| Element | First ionization energy (eV) |
|---|---|
| molybdenum | 7.09 |
| radium | 5.28 |